Task: estimate the r²SCAN result for Th$_{2}$La$_{2}$S$_{7}$ (#44).
Answer: formation energy per atom -2.38 eV/atom

Q: What does BEEF-vdW give for TiCu$_{2}$SeTe$_{2}$ (#36) (-1.5% strain applied along the [010] axis) (remark: doubtful: the cells may be in different spin or electronic states, so their differences needn't come from the stated change)?
A: The V/N is 22.2 Å³ per atom.

Q: What does r2SCAN with HSE06 band edges give for OsB$_{2}$/6H-SiC (000$\bar{1}$) (remark: this method failed its lab check)?
A: The Schottky barrier Φ$_{n}$ is 1.08 eV and the Schottky barrier Φ$_{p}$ is 1.83 eV.

Task: estimate the r²SCAN result for CoMnGe (#189).
Answer: shear modulus 59.7 GPa, modulus of elasticity in tension 157 GPa, Poisson's coefficient ν 0.32, crystal density 7.86 g cm⁻³, hydrostatic bulk modulus 141 GPa and universal anisotropy index (5G_V/G$_{R}$ + K$_{V}$/K$_{R}$ − 6) 1.1

Task: estimate the r²SCAN result for GaPt$_{4}$Ni$_{3}$ (#139).
Answer: V/N 13.4 Å³ per atom

Task: estimate the HSE result for BiHgBaNa (#216) (+1.5% (111) biaxial strain).
Answer: V/N 34.5 Å³ per atom

Task: estimate the r²SCAN result for Ru$_{4}$Cr$_{9}$ (#166).
Answer: N(E$_{F}$) 0.76 per eV per atom

Q: What does r²SCAN give for MgAs2 (I4122)?
A: The formation energy per atom is -0.42 eV/atom.

Q: What does r²SCAN give for a (311) slab of rock-salt germanium(II) selenide (terminated by a half-occupied layer of Se, with Ge beneath)?
A: The perpendicular relaxation of the outermost selenium atoms away from the slab's central plane is -0.12 angstrom.

Task: estimate the r2SCAN+rVV10 result for Ni$_{\mathrm{Cu}}$ (site 1 of 3) in Ga$_{3}$Cu$_{3}$Se$_{2}$Te$_{4}$ (#5) (1 out of 6).
Answer: net spin magnetic moment per cell 1 Bohr magnetons and maximum atom-resolved spin moment 0.840 Bohr magnetons

Task: estimate the r2SCAN with HSE06 band edges result for In on Zn's site in ZnSO4 (Pnma) (in the growth that favours it most) (remark: further charges may be stable; By its imaginary polar vibration the perfect crystal would distort at 0 K, and these numbers are for the undistorted form).
Answer: E$_{f}$(q = +1, E$_{F}$ = E$_{VBM}$) -2.75 eV

Task: estimate the r2SCAN+rVV10 with HSE06 band edges result for In2Se3-tet on arsenene (remark: this method failed a lab check: barrier for holes).
Answer: VBO (arsenene relative to In$_{2}$Se$_{3}$-tet) -0.215 eV

Q: What does r2SCAN+rVV10 give for a Pd$_{2}$Si (11$\bar{2}$1)/Hf (10$\bar{1}$1) stack?
A: The interface separation energy is 4.09 J/m^2, the shortest distance across the interface is 2.70 angstrom and the work function difference (Pd$_{2}$Si minus Hf) is 1.08 eV.

Q: What does r2SCAN+U+rVV10 give for MnAl2Br2Cl6 (C2/m)?
A: The effective hole mass 4° away from the [10$\bar{1}$] direction is 23 m0 and the m$_{h}$* (∥ b) is 25 m0.

Q: What does r2SCAN+rVV10 give for BaPdSnSb (Cmcm)?
A: The absorptive part of the interband relative permittivity at 0.5 eV is 40, the absorptive part of the interband relative permittivity at 0.75 eV is 34, the absorptive part of the interband relative permittivity at 1 eV is 31, the absorptive part of the interband relative permittivity at 1.25 eV is 18, the absorptive part of the interband relative permittivity at 1.5 eV is 16 and the absorptive part of the interband relative permittivity at 2 eV is 17.

Q: What does r²SCAN give for InPdHf (#189)?
A: The number of electrons in occupied 5d states per Hf atom is 2.9, the band center ε_5d − E$_{F}$ of occupied Hf states is -2.55 eV, the number of electrons in occupied 4d states per Pd atom is 9.2, the band center ε_4d − E$_{F}$ of occupied Pd states is -4.03 eV, the number of electrons in occupied 5s states per In atom is 1.1 and the band center ε_5s − E$_{F}$ of occupied In states is -6.57 eV.

Q: What does HSE give for W$_{\mathrm{Ta}}$ in β-tantalum oxide nitride (#14)?
A: The emission linewidth at 300 K for hole capture by the 0 charge state is 0.49 eV.

Q: What does r2SCAN+U+rVV10 shifted to the HSE06 gap give for Cd2MnBr6 (P-31m)?
A: The refractive index in the long-wavelength limit is 1.98, the electronic dielectric constant is 3.93, the optical constant n at 589 nm is 2.03, the Δn (long-wavelength limit) is 0.038, the refractive-index anisotropy at 589 nm is 0.042 and the Abbe's number is 27.

Task: estimate the r²SCAN result for Sc3NiPd2Ga3 (P-62m).
Answer: number of electrons in occupied 4s states per Ga atom 1.2, band center ε_4s − E$_{F}$ of occupied Ga states -6.47 eV, number of electrons in occupied 4p states per Ga atom 2.5 and band center ε_4p − E$_{F}$ of occupied Ga states -2.66 eV

Task: estimate the optB88-vdW result for ZnCdAs4 (P2221) (2 + 2 superlattice).
Answer: formation energy per atom -0.05 eV/atom

Q: What does r2SCAN+rVV10 with HSE06 band edges give for Pd (111)/BaSiF$_{6}$ (11$\bar{2}$0) (remark: this method failed a lab check: a barrier's change between two metals on one substrate)?
A: The Schottky barrier Φ$_{n}$ is 4.82 eV and the Schottky barrier Φ$_{p}$ is 5.50 eV.

Q: What does HSE give for a (001) slab of Ni$_{3}$PtSi$_{4}$ (#11) (11.3 Å thick layer)?
A: The vacuum work function is 4.56 eV.

As measured, C10HgMn2O10 (P-1) has a volume of 16.19 Å³/atom (diffraction).
Task: estimate the rVV10 result for C10HgMn2O10 (P-1).
Answer: V/N 15.3 Å³ per atom

Q: What does DD-RSH-CAM give for Sb$_{\mathrm{Al}}$ in wurtzite aluminium nitride (remark: further charges may be stable)?
A: The transition level (+2/0) above E$_{v}$ is 3.99 eV, the transition level (+2/0) below E$_{c}$ is 2.48 eV, the transition level (0/-2) above E$_{v}$ is 5.41 eV, the transition level (0/-2) below E$_{c}$ is 1.06 eV, the transition level (-2/-4) above E$_{v}$ is 6.27 eV and the transition level (-2/-4) below E$_{c}$ is 0.20 eV.